Crystal, Symmetry, Theory, Bulk modulus [GPa], experiment
Ca2Pt5P2, "P4/mmm, #123", DFT (r2SCAN), 147, -
dicalcium nitride, "R-3m, #166", "r²SCAN+D3, Reuss's bound, as under hydrostatic pressure", 36, bulk modulus 45 GPa (synchrotron powder XRD in a diamond-anvil cell at room temperature)
Pb3Mg3S2Se4, "P-3m1, #164", SevenNet-l3i5 (machine-learned potential), 56, -
SrMg5Sb4, "P-3m1, #164", r²SCAN+rVV10, 45, -
BaPd2GeAs, "I4/mmm, #139", DFT (r2SCAN), 82, -
Th2In, I4/mcm, DFT (r2SCAN), 68, -
Rb4CuSi2O7, "P-1, #2", DFT (r2SCAN), 38, -
beta-rhenium tetrachloride, -, r²SCAN+rVV10, 17, -
Ag2SbTe5, "P-1, #2", r²SCAN+rVV10, 55, -
VCr5, "Cmmm, #65", DFT (r2SCAN), 116, -
RbYTe2, P-3m1, MACE-MPA-0 (machine-learned potential), 25, -
ordered Ga0.25Al0.75P, "P-43m, #215", DFT (r2SCAN), 90, -
LaZrPd4Al2, "P-6m2, #187", DFT (r2SCAN), 116, -
AgAuN4Te2, "P-1, #2", rVV10, 10, -
Cu2ZnZrS4, I-42m, DFT (r2SCAN), 80, -
Sc2SnN3, "Immm, #71", PET-OMAD-S (machine-learned potential), 164, -